Na2NiSnO4 [No. 10] was studied in r2SCAN+U, where its bulk modulus B_0 equals 116 GPa. In the lab, Cu2CdSnSe4 (I-42m) shows a volume of 24.26 Å³/atom (diffraction). Cu2CdSnSe4 [No. 40] was studied in r²SCAN, where its volume per atom equals 25 Å³ per atom. Within r2SCAN + spin-orbit coupling, holes in AlPSe4 [P-42c] is found to have a Seebeck coefficient S at T = 300 K and doping concentration 1e+18 cm⁻³ of 486 uV/K, a Seebeck coefficient S at T = 300 K and doping concentration 1e+19 cm⁻³ of 291 uV/K and a Seebeck coefficient S at T = 300 K and doping concentration 1e+20 cm⁻³ of 124 uV/K. non-crystalline Si–H (60 at.% Si and 40 at.% H, mass density 2.170 g cm⁻³) was studied in r2SCAN+rVV10 (remark: a learned potential made the glass; this method failed its lab check; its conductivities tend to be low), where its Allen–Feldman κ at 100 K equals 0.355 W/(m K), its Allen–Feldman κ at 150 K equals 0.454 W/(m K), its Allen–Feldman κ at 200 K equals 0.518 W/(m K), its Allen–Feldman κ at 250 K equals 0.561 W/(m K), its Allen–Feldman κ at 400 K equals 0.625 W/(m K) and its Allen–Feldman κ at 500 K equals 0.644 W/(m K). A vacancy on the O sublattice in Mg3TeO6 [No. 146] (Wyck. 9b, frac. coords. 0.05 0.37 0.28) was studied in DD-RSH-CAM (remark: further charges may be stable), where its E(+1/+2) - E_VBM equals 3.81 eV, its E_CBM - E(+1/+2) equals 3.22 eV, its E(0/+1) - E_VBM equals 4.19 eV and its E_CBM - E(0/+1) equals 2.84 eV. Electrons in Tl2SnO3 [No. 62] was studied in r2SCAN + spin-orbit coupling, where its Seebeck coefficient S at T = 900 K and doping concentration 1e+18 cm⁻³ equals -629 uV/K, its Seebeck coefficient S at T = 900 K and doping concentration 1e+19 cm⁻³ equals -434 uV/K, its Seebeck coefficient S at T = 900 K and doping concentration 1e+20 cm⁻³ equals -261 uV/K and its Seebeck coefficient S at T = 900 K and doping concentration 1e+21 cm⁻³ equals -108 uV/K. In the lab, Hg2Ta2O7 (Fd-3m) shows a band gap of 1.8 eV (n-type electrode). Hg2Ta2O7 [No. 227] was studied in r2SCANh, where its computed electronic band gap equals 1.9 eV. Within r²SCAN, LaRhPd2Al4 [No. 166] is found to have a real part of the dielectric function at 633 nm of -3.6 and an imaginary dielectric function ε_2(633 nm) of 13. Within r2SCAN+rVV10, HfGeTe4 [No. 36] is found to have a mean vibrational wavenumber of the Hf sublattice of 116 cm^-1, a mean vibrational wavenumber of the Ge sublattice of 162 cm^-1 and a mean vibrational wavenumber of the Te sublattice of 107 cm^-1. Zn2SnSiP4 [I-4] was studied in r2SCAN + spin-orbit coupling, where its Seebeck coefficient at zero doping and 900 K with 1/τ(E) ∝ DOS(E) equals -429 uV/K. Cs2WCl4F2 [No. 12] was studied in r2SCAN+U+rVV10, where its nearest-neighbour W–F distance equals 1.94 Å, its nearest-neighbour W–Cl distance equals 2.42 Å and its nearest-neighbour Cs–F distance equals 3.02 Å. Within r²SCAN, Ti on In's site next to a vacancy of In in bixbyite In2O3 [Ia-3] (remark: the host may rearrange around Ti_In–v_In(+2); the host may rearrange around v_In(+1)) is found to have a binding energy E_b (positive = bound) for Ti_In[+1] + V_In[+1] -> (Ti_In–V_In)[+2] of 0.24 eV.